Laboratory data

CoRhMnSn (F-43m, Z = 4, powder XRD) by measurement -> volume of the unit cell 232.5 Å³, or 14.53 Å³ per atom